{"compound": "Ga₂CuAsTe₂", "space_group": "I4̄m2", "method": "HSE06 hybrid DFT", "computed bandgap energy [eV]": 0.87}
{"compound": "GdH3", "space_group": "P63/mmc", "system": "+2% biaxial strain in the (0001) plane", "method": "HSE06 hybrid DFT", "computed bandgap energy [eV]": 0.00, "measured": "GdH3 (P-3c1): optical gap = 2.55 eV (at an unstated temperature, by optical transmission, on a film)"}